Formula	Symmetry	System	Functional	Remark	Result	lab value
scandium cobalt antimonide (ScCoSb)	#216	-	DFT (r2SCAN)	-	Neel temperature 77 K; mean field temperature 111 K	-
rubidium scandium oxide (RbScO₂)	#194	-	DFT (PBEsol)	-	lowest optical phonon at the zone centre (negative if imaginary) 70.30 cm⁻¹; mean lattice thermal conductivity at 300 K 7.960 W/(m K); lattice thermal conductivity across the c axis at 300 K 8.806 W/(m K); lattice thermal conductivity along the c axis at 300 K 6.269 W/(m K); mean lattice thermal conductivity at 300 K with a single isotope of each element 8.015 W/(m K)	-
barium silver aluminum germanide (Ba₂Ag₃Al₄Ge)	#115	-	DFT (r2SCAN)	-	reflectance (450 nm) 48 %; reflectance (550 nm) 56 %; reflectance (633 nm) 63 %; reflectance (650 nm) 63 %	-
potassium iron fluoride (K₂FeF₅)	#12	-	r2SCAN+U	-	mean phonon frequency (K) 128 cm-1; mean phonon frequency (Fe) 283 cm-1; mean phonon frequency (F) 263 cm-1	-
Rb₂Rh(CO₃)₂	#12	-	r2SCAN shifted to the HSE06 gap	-	refractive index at 589 nm (nearly perpendicular to the ab plane) 1.63; refractive index at 589 nm (at 6° from a) 1.67; refractive index at 589 nm (along b) 1.94	-
Yb-Ni-Zn compound YbNi₂Zn₃	#191	-	DFT (r2SCAN)	-	absorption of a small sphere in water (400 to 700 nm) 18 μm²/μm³; absorption of a small sphere in water (700 to 1350 nm) 5.2 μm²/μm³	-
yttrium nickel indium silicide (Y₃NiIn₃Si₂)	#189	-	DFT (r2SCAN)	-	unscreened plasma energy of free electrons 3.27 eV; least unscreened plasma energy over polarisations 2.87 eV; lowest plasmon 13.82 eV; sunlight absorbed by an opaque piece 48 %; daylight through a 10 nm film 20 %; width of hyperbolic range 0.00 eV	-
zinkosite (ZnSO₄)	-	-	DFT (r2SCAN)	-	electrons per atom (filled shells, Zn 3d) 10; band centre from the valence band top (filled shells, Zn 3d) -4.15 eV; electrons per atom (filled shells, S 3p) 1.2; band centre from the valence band top (filled shells, S 3p) -6.45 eV; electrons per atom (filled shells, O 2p) 5.0; band centre from the valence band top (filled shells, O 2p) -3.26 eV	-
wurtzite-stannite MgCu₂SiS₄	-	palladium-on-copper substitution, 1 out of 8	DFT-LDA	-	net spin moment of the cell 0.971 μB; largest spin moment on one atom 0.367 μB	-
Eu-Ni-Zn-Al compound EuNiZnAl₂	#107	-	hybrid DFT (HSE06)	without LO-TO splitting	highest zone-center phonon frequency 295 cm⁻¹	-
Mg-Pd-Au compound MgPd₁₄Au	#38	-	DFT (r2SCAN)	-	electrons per atom (filled shells, Pd 4d) 9.3; band centre from the Fermi level (filled shells, Pd 4d) -2.49 eV; electrons per atom (filled shells, Au 5d) 9.7; band centre from the Fermi level (filled shells, Au 5d) -4.37 eV	-
calcium iron nitride (Ca₃Fe₂N₄)	#44	-	DFT (r2SCAN)	-	isochoric specific heat at 298 K 0.616 J/(g K)	-
Hf₃Ti₃Ge₂Si(10-10) surface	#189	film 12.1 angstroms in thickness	optB88-vdW	doubtful: it includes the strain energy of another functional's geometry	surface energy 2.30 J/m²	-
lithium oxide (Li₂O₂)	#12	-	DFT (r2SCAN)	-	static dielectric constant 6.5	-
NaBaP₃O₉	#2	-	r2SCAN+rVV10	-	volume 13.7 Å³ per atom	NaBaP3O9 (P212121): volume 14.02 Å³/atom (diffraction)
sodium chromium sulfide (NaCrS₂)	#164	-	hybrid DFT (HSE06)	-	calculated band gap 2.34 eV	-